Simulation summary

I-42d MgGeP2(001) on Fd-3m Ge(100) by r2SCAN+rVV10 with HSE06 band edges (remark: this method missed its lab check) → ΔEv (MgGeP2 relative to Ge) -1.10 eV, ΔEc (MgGeP2 relative to Ge) 0.32 eV
ScZrTc4 (P-3m1) by r2SCAN meta-GGA → formation enthalpy -0.34 eV per atom
La6ZnSb2 (P-62m) by r2SCAN+rVV10 → net μ_spin (SOC) 5.67 μB per formula unit
CoPd3 (P4/nmm) by DFT (PBEsol) → atomic volume 13.6 Å³/atom
La4Pd2Ga5 (P2/m) by r2SCAN meta-GGA → elastic modulus c11 93.7 GPa, elastic modulus c12 54.2 GPa, elastic modulus c13 49.8 GPa, elastic modulus c22 70.2 GPa, elastic modulus c23 55.1 GPa, elastic modulus c33 99.0 GPa
FeSiP6 (C2/m) by HSE06 hybrid DFT → calculated electronic band gap 0.20 eV
C9H9ClO (Fdd2) by r2SCAN+rVV10 → principal EFG component Vzz at the O site -17.8 ×10²¹ V/m², electric field gradient asymmetry η at the oxygen nucleus 0.25, magnitude of e²qQ/h at the O site 11.0 MHz, frequency of the uppermost O NQR line 3.27 MHz, principal EFG component Vzz at the Cl site 34.4 ×10²¹ V/m², electric field gradient asymmetry η at the chlorine nucleus 0.13
(10-10) ordered Mg0.2Zn0.8O surface (P3m1), terminated by Zn5O5 over Mg2Zn3O5, from the bulk band edges by r2SCAN meta-GGA → CBM depth below vacuum 4.71 eV [measured: Mg0.2Zn0.8O (P63mc): surface electron affinity = 3.7 eV (film, UPS and UV-vis Tauc gap)]
non-crystalline Hf0.54Al0.46O0.812N0.638 by r2SCAN+rVV10 (remark: a learned potential made the glass) → average Born dynamical charge of aluminum 2.85 e, average Born dynamical charge of hafnium 4.64 e, average Born dynamical charge of nitrogen -2.92 e, average Born dynamical charge of oxygen -2.40 e
NaLa5S8 (I-4) by r2SCAN meta-GGA → ab-plane effective electron mass 0.73 m_0, electron effective mass me* along the c direction 1.2 m_0
Hf8C3N2 (C2/m) by r2SCAN meta-GGA → net magnetic moment μ 0.00 μB/atom
ScGaAl (P6_3/mmc) by r2SCAN meta-GGA → L* (CIELAB colour) 76, CIELAB a* 6, CIELAB b* -2, CIELAB chroma C* 6
ZnSiO3 (Cmcm) by DFT (PBEsol) → refractive index at a wavelength of 193 nm 2.244, extinction coefficient k at 193 nm 0.323, n∞ (orientational average) 2.048 [measured: ZnSiO3 (amorphous): refractive index = 1.65 (at 589 nm)]
CdCuSi (F-43m) by SevenNet-l3i5 (machine-learned potential) → softest optical mode frequency at q = 0 (negative if unstable) 98.75 cm⁻¹
Sc11Nb3O24 (P1), Zr on the Sc site, on the 1a site, fractional coordinates 0.18, 0.36, 0.88 by HSE06 hybrid DFT → E(+/0) - E_VBM 3.85 eV, E_CBM - E(+/0) 0.94 eV
filled skutterudite LaFe4As12 (Im-3) by r2SCAN meta-GGA (remark: metallic, and in good metals electrons carry most of the heat) → K/μ 1.25, compressional wave velocity 5.86 km s⁻¹, transverse sound velocity 3.64 km s⁻¹, average elastic wave velocity vm 4.01 km s⁻¹, θD 466 K, κ_min 1.1 W/(m·K) [measured: Debye temperature = 421 K (polycrystal, calorimetric, relaxation calorimetry)]
BiSbS3 (C2/m) by r2SCAN+rVV10 → me* 0.87 m_0
Ba2Cu2CoO2Se2 (I4/mmm) by MS1 → net magnetic moment μ 0.26 μB/atom
Cs3ZnH5 (I4/mcm), In on Zn's site, in equilibrium with the phases into which the crystal would decompose by r2SCAN with HSE06 band edges (remark: further charges may be stable) → defect formation energy at the valence band maximum (q = +1) -0.70 eV, defect formation energy at the valence band maximum (q = 0) 2.00 eV, defect formation energy at the valence band maximum (q = -1) 4.64 eV
fluorite calcium difluoride, La–vacancy complex (La(Ca)–Va(F)) by HSE06 hybrid DFT (remark: the host may rearrange around La_Ca(-1)) → E_bind (positive means attraction) for La(Ca)⁻ + Va(F)⁻ → (La(Ca)-Va(F))²⁻ 0.05 eV
SrMgPd4Sb2 (R-3m) by r2SCAN meta-GGA → R at λ = 450 nm 38 %, R at λ = 550 nm 58 %, R at λ = 633 nm 54 %, R at λ = 650 nm 54 %
monolayer PbI2 contacted by CoSi2(111) by r2SCAN+rVV10 → energy per unit area to separate the interface into unrelaxed slabs 0.246 J/m^2, out-of-plane spacing between the 2D layer and the electrode 3.384 Å, work function Φ of the contact 5.214 eV, VL shift on addition of the two-dimensional layer -0.355 eV
Fm-3m TaC(100) on R-3m LaCuO2(01-12) by r2SCAN+rVV10 (remark: this method failed a lab check: work of separation) → work per unit area to separate the interface into two free surfaces 1.30 J/m^2
chalcopyrite silver gallium diselenide (I-42d) by r2SCAN meta-GGA → softest optical mode frequency at q = 0 (negative if unstable) 24.83 cm⁻¹, average κL at 300 K 1.005 W/(m·K), κL perpendicular to c at 300 K 1.054 W/(m·K), κL,c(300 K) 0.906 W/(m·K), isotopically pure lattice thermal conductivity κ_pure at 300 K, averaged over x, y and z 1.011 W/(m·K) [measured: thermal conductivity = 0.011 W/(cm K) (chalcopyrite, single crystal), thermal conductivity = 1.1 W/(m K) (single crystal, in the basal plane), thermal conductivity = 1 W/(m K) (single crystal, along c)]
calcite-type scandium orthoborate, H at an interstitial site by DD-RSH-CAM → E(+/-) - E_VBM 5.62 eV, E_CBM - E(+/-) 2.76 eV
Cm6NiTe2 (P-62m) by r2SCAN meta-GGA → shear modulus G 29 GPa, modulus of elasticity 73 GPa
Cm2S3 (Pnma) by r2SCAN meta-GGA → mean atomic basin volume of curium from Bader analysis 19.1 Å³, Bader volume averaged over S sites 25.5 Å³
F-43m GaN(110) on P21/c ZnAs2(010) by r2SCAN+rVV10 with HSE06 band edges → ΔEv (GaN relative to ZnAs2) -1.83 eV, ΔEc (GaN relative to ZnAs2) 0.29 eV
BaYAuTe3 (P2_1/m) by r2SCAN+rVV10 → avg. on-site spring constant k of Ba 62 N/m, avg. on-site spring constant k of Y 98 N/m, avg. on-site spring constant k of Au 31 N/m, avg. on-site spring constant k of Te 83 N/m
Sr2Ca3P4 (P2_1/c), electron carriers by HSE06 + SOC → maximum PF/τ at 300 K 49 ×10¹⁰ W/(m K² s), maximum PF/τ at 600 K 73 ×10¹⁰ W/(m K² s), maximum PF/τ at 900 K 85 ×10¹⁰ W/(m K² s)
CuReF6 (P-1) by r2SCAN meta-GGA → energy offset ΔE to the next same-spin valence band 0.01 eV
Na2Li2SnO4 (C2/m) by DFT (PBEsol) (remark: doubtful) → hole effective mass mh* harmonically averaged over directions 1.641 m_0